{"formula": "La2CoAl4Ge2", "sg": "I4/mmm", "xc": "DFT-r2SCAN", "incompressibility [GPa]": 83}
{"formula": "tetragonal As4 Cu1 Ni3 Sr2", "sg": "P-4m2", "xc": "DFT-r2SCAN", "C_abs/V of a small sphere in water (400–700 nm) [μm²/μm³]": 24, "C_abs/V of a small sphere in water (700–1350 nm) [μm²/μm³]": 7.7}
{"formula": "tetragonal Bi1 Sb1 Te1", "sg": "P4/nmm", "xc": "LDA (VWN)", "density of states within about 0.2 eV of the Fermi energy [states/eV per atom]": 0.376}
{"formula": "indium sitting on aluminum or gallium sites where the Al0.5Ga0.5As layer meets the underlying GaAs(001)", "case": "1.56 × 10¹⁴ atoms per square centimeter", "xc": "DFT-HSE06", "ΔE_seg (GaAs bulk → interface) [eV]": -0.04, "ΔE_seg (Al0.5Ga0.5As bulk → interface) [eV]": 0.02, "impurity transfer energy from bulk GaAs to bulk Al0.5Ga0.5As [eV]": -0.06, "shift in band alignment of Al0.5Ga0.5As with respect to GaAs [eV]": 0.00}
{"formula": "trigonal Cs2 F6 Ir1", "sg": "P-3m1", "xc": "DFT-r2SCAN", "formation energy [eV per atom]": -2.4}
{"formula": "tetragonal Mo3 Nb1 Ta2", "sg": "P4/mmm", "xc": "DFT-r2SCAN", "formation energy [eV per atom]": -0.2}
{"formula": "BeO(10−10) covered by In(101)", "xc": "r2SCAN+rVV10 with HSE06 band edges", "Schottky barrier Φ_n [eV]": 5.03}
{"formula": "Pb2Cd2S3Te", "sg": "R3m", "xc": "DFT-PBEsol", "computed band gap E_g [eV]": 0.6}
{"formula": "gamma′-Ni3Al", "sg": "Pm-3m", "xc": "DFT-r2SCAN", "J_s [T]": 0.24, "spin polarisation P(E_F) [%]": -60, "measured": "net moment = 0.0563 μB/atom (at a low temperature)"}
{"formula": "cubic B6 Eu1", "sg": "Pm-3m", "xc": "DFT-PBE", "computed band gap E_g [eV]": 0.0}
{"formula": "trigonal Cs1 Gd1 O8 Se2", "sg": "P-3", "xc": "DFT-HSE06", "computed minimum vertical gap between the valence and conduction bands [eV]": 6.19}
{"formula": "triclinic Co1 H10 O16 P4", "sg": "P-1", "xc": "r2SCAN+U+rVV10 and HSE06", "static dielectric constant": 5}